DFT results

We ran r²SCAN on Li3MgZn2Sb3 in Imm2 and found that its conduction-band density of states effective mass is 0.67 m_e, its minimum directional electron effective mass is 0.27 m_e, its effective electron mass m$_n$* in the direction of largest mass is 0.36 m_e, its energy separation to the next conduction band at the CBM is 0.26 eV, its hole density-of-states effective mass is 1.02 m_e and its lowest hole effective mass in any crystal direction is 0.33 m_e.
When Mo1 N4 Nb2 Zr1 in No. 187 is calculated with r²SCAN, the lowest q = 0 optical phonon frequency ν$_{opt}$ (minus sign if imaginary) is 105.5 cm-1.
When YbCu in Cmcm is calculated with r²SCAN, the V/N is 21.5 Å³ per atom. As measured, YbCu (Pnma) has a volume of 23.21 Å³/atom (diffraction).
We ran revPBE on Ga1 In1 N2 in No. 115 and found that its lowest q = 0 optical phonon frequency ν$_{opt}$ (minus sign if imaginary) is 133.2 cm-1.
When Li2O in Fm-3m is calculated with GGA-PBE, the polycrystalline shear modulus in the Voigt-Reuss-Hill approximation is 67.99 GPa, the Young's modulus (Voigt–Reuss–Hill average) is 158.8 GPa, the C$_{11}$ is 202.7 GPa, the C$_{12}$ is 18.12 GPa and the C$_{44}$ is 55.32 GPa. When it is measured, the Young's modulus is 140 GPa (ceramic), the C11 is 216 GPa, the C12 is 21.5 GPa (300 K, inelastic neutron scattering) and the C44 is 59 GPa (300 K, inelastic neutron scattering).
We ran r2SCAN+D4 on H2 Li1 P1 Se2 in No. 12 and found that its crystal density is 2.98 g/cm³ and its formation energy with respect to competing phases is 5 meV per atom.
We ran r²SCAN on TiNi6Si in P4/mmm and found that its net magnetization is 0.00 Bohr magnetons per atom.
We ran r2SCAN+rVV10 on B1 O3 Sb1 in No. 57 and found that its calculated direct band gap is 2.91 eV.
When a sheet of Sb2SeTe2 in R3m (3 layers) is calculated with PET-OMat-S+D3(BJ) (machine-learned potential), the cleaving energy is 0.42 J m⁻².
We ran GGA-PBEsol on A15 Mo$_3$Al (keeping the Mo$_3$Ga lattice) and found that its electrical resistivity at 300 K is 19.0 uOhm cm. In the lab, unstrained Mo3Al (Pm-3n) shows a resistivity of 45.9 μΩ cm (293 K).
We ran rev-vdW-DF2 on K2MgPdF6 in I4/mmm (no spin) and found that its crystal density is 3.57 g/cm³.
When Si3 Sn1 in No. 115 (biaxially strained by -0.75% in the (001) plane) is calculated with r²SCAN, the lattice strain perpendicular to the (001) planes is 0.574 %.
When S3 Se1 V1 in No. 2 is calculated with r2SCAN+rVV10, the conduction-band density of states effective mass is 4.19 m_e, the minimum directional electron effective mass is 0.71 m_e, the effective electron mass m$_n$* in the direction of largest mass is 5.14 m_e, the energy separation to the next conduction band at the CBM is 0.36 eV, the hole density-of-states effective mass is 4.56 m_e and the lowest hole effective mass in any crystal direction is 1.31 m_e.
We ran GGA-PBE on As4 Cd1 Ge1 N2 in No. 187 and found that its calculated energy band gap is 0.00 eV.
We ran GGA-PBEsol on rutile-type iridium dioxide (biaxially strained by +1.2% in the (001) plane) and found that its unit-cell edge length a is 4.525 angstrom, its c-axis length is 3.129 angstrom, its crystal density is 11.62 g/cm³, its average nearest-neighbor distance is 1.967 angstrom, its shortest center-to-vertex distance in the Ir coordination polyhedron is 1.967 angstrom and its longest Ir bond length in the first coordination shell is 1.992 angstrom. Experiment gives unstrained IrO2 (P42/mnm) a density of 11.655 g/cm³. Experiment gives unstrained IrO2 (rutile, P42/mnm) a = 4.49, c = 3.14 Å.
We ran GGA-PBE on Cd1 Pb6 Sr1 in No. 225 and found that its crystal density is 9.53 g/cm³, its formation energy with respect to competing phases is 52 meV per atom, its atomisation energy per atom is 2.64 eV per atom and its N(E$_F$) is 0.32 per eV per atom.